Computed values

| Formula | Space group | Theory | Result | expt. |
|---|---|---|---|---|
| MgTiRhAl | #216 | GGA-PBEsol | lowest optical phonon at the zone centre (negative if imaginary) 180.2 cm⁻¹; mean electronic relative permittivity 23.63; mean linear thermal expansion coefficient at 300 K 10.60 10⁻⁶/K; mean Grüneisen parameter at 300 K 1.810; heat capacity at constant pressure at 300 K 90.08 J/(mol K); entropy at 298.15 K 101.96 J/(mol K) | - |
| In3AlAs4 | #121 | PET-OMAD-S (machine-learned potential) | lowest optical phonon at the zone centre (negative if imaginary) 51.59 cm⁻¹; mean linear thermal expansion coefficient at 300 K 4.388 10⁻⁶/K; mean Grüneisen parameter at 300 K 0.510; heat capacity at constant pressure at 300 K 187.84 J/(mol K); entropy at 298.15 K 296.24 J/(mol K) | - |
| HfTaC2 | #123 | PET-OMAD-S (machine-learned potential) | lowest optical phonon at the zone centre (negative if imaginary) 152.3 cm⁻¹; mean linear thermal expansion coefficient at 300 K 6.135 10⁻⁶/K; thermal expansion coefficient across the c axis at 300 K 6.257 10⁻⁶/K; thermal expansion coefficient along the c axis at 300 K 5.893 10⁻⁶/K; mean Grüneisen parameter at 300 K 1.834; heat capacity at constant pressure at 300 K 75.16 J/(mol K) | HfTaC2 (alloy, Fm-3m): linear thermal expansion coefficient 7.41 10⁻⁶/K (95.7% dense, 298 to 2273 K) |
| Mg2NiAu | Fm-3m | r²SCAN | lowest optical phonon at the zone centre (negative if imaginary) 100.5 cm⁻¹; mean linear thermal expansion coefficient at 300 K 17.13 10⁻⁶/K; mean Grüneisen parameter at 300 K 2.006; heat capacity at constant pressure at 300 K 96.72 J/(mol K); entropy at 298.15 K 139.40 J/(mol K) | - |
| InAlS3 | #161 | GGA-PBEsol | lowest optical phonon at the zone centre (negative if imaginary) 85.28 cm⁻¹; mean electronic relative permittivity 8.309; mean linear thermal expansion coefficient at 300 K 8.930 10⁻⁶/K; mean Grüneisen parameter at 300 K 1.217; heat capacity at constant pressure at 300 K 112.90 J/(mol K); entropy at 298.15 K 135.80 J/(mol K) | - |
| TiCuAl2 | P4/mmm | PET-OMAD-S (machine-learned potential) | lowest optical phonon at the zone centre (negative if imaginary) 150.9 cm⁻¹; mean linear thermal expansion coefficient at 300 K 14.05 10⁻⁶/K; mean Grüneisen parameter at 300 K 1.850; heat capacity at constant pressure at 300 K 91.92 J/(mol K); entropy at 298.15 K 106.36 J/(mol K) | - |
| Ta3Pt | #223 | GGA-PBEsol | lowest optical phonon at the zone centre (negative if imaginary) 65.17 cm⁻¹; mean linear thermal expansion coefficient at 300 K 6.088 10⁻⁶/K; mean Grüneisen parameter at 300 K 1.832; heat capacity at constant pressure at 300 K 100.32 J/(mol K); entropy at 298.15 K 160.76 J/(mol K) | - |
| YFe2Si2 | #139 | r²SCAN | lowest optical phonon at the zone centre (negative if imaginary) 155.7 cm⁻¹; mean linear thermal expansion coefficient at 300 K 7.677 10⁻⁶/K; mean Grüneisen parameter at 300 K 1.384; heat capacity at constant pressure at 300 K 110.70 J/(mol K); entropy at 298.15 K 118.55 J/(mol K) | - |
| PtAu3 | #123 | r²SCAN | lowest optical phonon at the zone centre (negative if imaginary) 58.39 cm⁻¹; mean linear thermal expansion coefficient at 300 K 14.52 10⁻⁶/K; mean Grüneisen parameter at 300 K 3.200; heat capacity at constant pressure at 300 K 103.12 J/(mol K); entropy at 298.15 K 189.04 J/(mol K) | - |
| half-Heusler TiCoAs | #216 | PET-OMAD-S (machine-learned potential) | lowest optical phonon at the zone centre (negative if imaginary) 244.3 cm⁻¹; mean linear thermal expansion coefficient at 300 K 9.622 10⁻⁶/K; mean Grüneisen parameter at 300 K 1.674; heat capacity at constant pressure at 300 K 68.52 J/(mol K); entropy at 298.15 K 76.11 J/(mol K) | - |
| CaPbTe2 | #166 | r²SCAN | lowest optical phonon at the zone centre (negative if imaginary) 52.66 cm⁻¹; mean linear thermal expansion coefficient at 300 K 17.57 10⁻⁶/K; thermal expansion coefficient across the c axis at 300 K 18.78 10⁻⁶/K; thermal expansion coefficient along the c axis at 300 K 15.16 10⁻⁶/K; mean Grüneisen parameter at 300 K 1.810; heat capacity at constant pressure at 300 K 100.56 J/(mol K) | - |
| NbW3 | Immm | PET-OMAD-S (machine-learned potential) | lowest optical phonon at the zone centre (negative if imaginary) 142.7 cm⁻¹; mean linear thermal expansion coefficient at 300 K 4.944 10⁻⁶/K; mean Grüneisen parameter at 300 K 1.569; heat capacity at constant pressure at 300 K 95.16 J/(mol K); entropy at 298.15 K 131.12 J/(mol K) | - |
| W3Mo | #123 | r²SCAN | lowest optical phonon at the zone centre (negative if imaginary) 124.2 cm⁻¹; mean linear thermal expansion coefficient at 300 K 4.504 10⁻⁶/K; thermal expansion coefficient across the c axis at 300 K 4.378 10⁻⁶/K; thermal expansion coefficient along the c axis at 300 K 4.757 10⁻⁶/K; mean Grüneisen parameter at 300 K 1.678; heat capacity at constant pressure at 300 K 95.80 J/(mol K) | - |
| half-Heusler HfRhBi | - | GGA-PBEsol | lowest optical phonon at the zone centre (negative if imaginary) 137.6 cm⁻¹; mean linear thermal expansion coefficient at 300 K 7.677 10⁻⁶/K; mean Grüneisen parameter at 300 K 1.727; heat capacity at constant pressure at 300 K 72.87 J/(mol K); entropy at 298.15 K 114.09 J/(mol K) | - |
| Sc2YAlO6 | R-3 | r²SCAN | lowest optical phonon at the zone centre (negative if imaginary) 153.1 cm⁻¹; mean linear thermal expansion coefficient at 300 K 5.350 10⁻⁶/K; mean Grüneisen parameter at 300 K 0.946; heat capacity at constant pressure at 300 K 188.2 J/(mol K); entropy at 298.15 K 159.2 J/(mol K) | - |
| BaAs | P-6m2 | r²SCAN | lowest optical phonon at the zone centre (negative if imaginary) 81.08 cm⁻¹; mean linear thermal expansion coefficient at 300 K 12.39 10⁻⁶/K; thermal expansion coefficient across the c axis at 300 K 11.15 10⁻⁶/K; thermal expansion coefficient along the c axis at 300 K 14.86 10⁻⁶/K; mean Grüneisen parameter at 300 K 1.093; heat capacity at constant pressure at 300 K 49.32 J/(mol K) | - |
| MgGa2PbN4 | I-42m | PET-OMAD-S (machine-learned potential) | lowest optical phonon at the zone centre (negative if imaginary) 126.8 cm⁻¹; mean linear thermal expansion coefficient at 300 K 4.502 10⁻⁶/K; mean Grüneisen parameter at 300 K 0.792; heat capacity at constant pressure at 300 K 150.72 J/(mol K); entropy at 298.15 K 155.28 J/(mol K) | - |
| MgPd2Ga | Fm-3m | r²SCAN | lowest optical phonon at the zone centre (negative if imaginary) 117.1 cm⁻¹; mean linear thermal expansion coefficient at 300 K 15.72 10⁻⁶/K; mean Grüneisen parameter at 300 K 2.435; heat capacity at constant pressure at 300 K 98.60 J/(mol K); entropy at 298.15 K 145.76 J/(mol K) | - |
| SnHfO3 | #160 | r²SCAN | lowest optical phonon at the zone centre (negative if imaginary) 130.8 cm⁻¹; mean Grüneisen parameter at 300 K 0.464; heat capacity at constant pressure at 300 K 102.40 J/(mol K); entropy at 298.15 K 123.35 J/(mol K) | - |
| Ga3AlP2Sb2 | #35 | GGA-PBEsol | lowest optical phonon at the zone centre (negative if imaginary) 63.39 cm⁻¹; mean linear thermal expansion coefficient at 300 K 4.932 10⁻⁶/K; mean Grüneisen parameter at 300 K 0.619; heat capacity at constant pressure at 300 K 182.24 J/(mol K); entropy at 298.15 K 253.68 J/(mol K) | - |
| Hf3In | Pm-3n | PET-OMAD-S (machine-learned potential) | lowest optical phonon at the zone centre (negative if imaginary) 67.37 cm⁻¹; mean linear thermal expansion coefficient at 300 K 11.24 10⁻⁶/K; mean Grüneisen parameter at 300 K 1.838; heat capacity at constant pressure at 300 K 99.44 J/(mol K); entropy at 298.15 K 178.84 J/(mol K) | - |
| RhCuAl2 | #123 | PET-OMAD-S (machine-learned potential) | lowest optical phonon at the zone centre (negative if imaginary) 133.0 cm⁻¹; mean linear thermal expansion coefficient at 300 K 14.51 10⁻⁶/K; mean Grüneisen parameter at 300 K 2.302; heat capacity at constant pressure at 300 K 93.28 J/(mol K); entropy at 298.15 K 114.56 J/(mol K) | - |
| hafnium silicon selenide (HfSiSe) | #129 | GGA-PBEsol | lowest optical phonon at the zone centre (negative if imaginary) 96.92 cm⁻¹; mean linear thermal expansion coefficient at 300 K 9.109 10⁻⁶/K; mean Grüneisen parameter at 300 K 1.553; heat capacity at constant pressure at 300 K 69.03 J/(mol K); entropy at 298.15 K 85.50 J/(mol K) | - |
| IrGa2 | #225 | r²SCAN | lowest optical phonon at the zone centre (negative if imaginary) 168.7 cm⁻¹; mean linear thermal expansion coefficient at 300 K 8.123 10⁻⁶/K; mean Grüneisen parameter at 300 K 1.587; heat capacity at constant pressure at 300 K 73.32 J/(mol K); entropy at 298.15 K 114.45 J/(mol K) | - |